{"compound": "SnPb₇Cs₈O₁₂", "space_group": "No. 11", "method": "DFT-HSE06", "V/N [Å³ per atom]": 29.2}
{"compound": "GeSe₂", "space_group": "No. 122", "system": "under biaxial strain of +2.4% in the (001) plane", "method": "DFT-PBEsol", "V/N [Å³ per atom]": 27.2}
{"compound": "PbK₂Br₄", "space_group": "No. 12", "method": "DFT-HSE06", "V/N [Å³ per atom]": 37.3}
{"compound": "MnAgCsTe₂", "space_group": "No. 67", "method": "r²SCAN+rVV10", "V/N [Å³ per atom]": 33.6}
{"compound": "Hg₄Mg₆SeSTe₈", "space_group": "No. 6", "method": "DFT-HSE06", "V/N [Å³ per atom]": 32.5}
{"compound": "AgLuTe2", "space_group": "P-3m1", "method": "SCAN+rVV10", "V/N [Å³ per atom]": 27.1}
{"compound": "Ba₄SbBiO", "space_group": "No. 107", "method": "DFT-HSE06", "V/N [Å³ per atom]": 37.1}
{"compound": "UK₂I₈", "space_group": "No. 12", "method": "r²SCAN+rVV10", "V/N [Å³ per atom]": 48.4}
{"compound": "SnV₄N₂O", "space_group": "No. 187", "method": "DFT-r2SCAN", "V/N [Å³ per atom]": 11.1}
{"compound": "ScTlSe₂", "space_group": "No. 166", "method": "r²SCAN+rVV10", "V/N [Å³ per atom]": 25.6}
{"compound": "CsCl-type ScAs", "space_group": "No. 221", "method": "DFT-r2SCAN", "V/N [Å³ per atom]": 19.4, "experiment": "ScAs (Fm-3m): volume = 20.39 Å³/atom (diffraction)"}
{"compound": "AgW₆Se₈", "space_group": "No. 148", "method": "DFT-HSE06", "V/N [Å³ per atom]": 21.0}
{"compound": "C₄H₆Cl₄N₂Zr", "space_group": "No. 14", "method": "r²SCAN+rVV10", "V/N [Å³ per atom]": 15.1, "experiment": "volume = 16.46 Å³/atom (diffraction)"}
{"compound": "CrAu5", "space_group": "C2/m", "method": "PET-OMat-S (machine-learned potential)", "V/N [Å³ per atom]": 17.4}
{"compound": "Y3AuZn2", "space_group": "P-3m1", "method": "DFT-r2SCAN", "V/N [Å³ per atom]": 22.8}
{"compound": "BiK₃O₃", "space_group": "No. 217", "method": "DFT-r2SCAN", "V/N [Å³ per atom]": 21.8}
{"compound": "Ta2Rh2In", "space_group": "I4/mmm", "method": "PET-OMat-S (machine-learned potential)", "V/N [Å³ per atom]": 17.2}
{"compound": "AlPd₆Sb", "space_group": "No. 123", "method": "DFT-r2SCAN", "V/N [Å³ per atom]": 15.3}
{"compound": "AgLi₃O₄", "space_group": "No. 47", "method": "DFT-r2SCAN", "V/N [Å³ per atom]": 12.2}
{"compound": "GaPd₅Y", "space_group": "No. 123", "method": "DFT-r2SCAN", "V/N [Å³ per atom]": 16.9}
{"compound": "BeMgSi₂As₄", "space_group": "No. 82", "system": "under biaxial strain of -2% in the (001) plane", "method": "DFT (LDA)", "V/N [Å³ per atom]": 20.2}
{"compound": "BaAuSe2", "space_group": "P4mm", "method": "r²SCAN+rVV10", "V/N [Å³ per atom]": 28.4}
{"compound": "Cu2SiTe3", "space_group": "Imm2", "method": "DFT-r2SCAN", "V/N [Å³ per atom]": 26.0}
{"compound": "MgNdSi₂", "space_group": "No. 141", "method": "DFT-r2SCAN", "V/N [Å³ per atom]": 20.8}
{"compound": "AuMgSb", "space_group": "No. 216", "system": "under biaxial strain of -1% in the (001) plane", "method": "DFT-r2SCAN", "V/N [Å³ per atom]": 22.4}
{"compound": "Cu₂AgCaF₈", "space_group": "No. 82", "method": "r²SCAN+U", "V/N [Å³ per atom]": 12.8}
{"compound": "UNa₂O₄", "space_group": "No. 227", "method": "r²SCANh", "V/N [Å³ per atom]": 15.0, "experiment": "UNa2O4 (Pccn): volume = 14.49 Å³/atom (diffraction)"}
{"compound": "Sc4Se3STe2", "space_group": "C2", "system": "-1% biaxial strain in the (010) plane", "method": "DFT-HSE06", "V/N [Å³ per atom]": 26.2}
{"compound": "Mg2AsP7", "space_group": "P1", "system": "-1% uniaxial strain along [001]", "method": "DFT-r2SCAN", "V/N [Å³ per atom]": 20.0}
{"compound": "CsCl-type AgLa", "space_group": "No. 221", "method": "DFT-r2SCAN", "V/N [Å³ per atom]": 27.8, "experiment": "volume = 26.58 Å³/atom (diffraction)"}
{"compound": "Zn₄MgSe₂Te₃", "space_group": "No. 119", "method": "DFT-r2SCAN", "V/N [Å³ per atom]": 26.9}
{"compound": "CsCl-type CdGd", "space_group": "No. 221", "method": "DFT-r2SCAN", "V/N [Å³ per atom]": 26.5}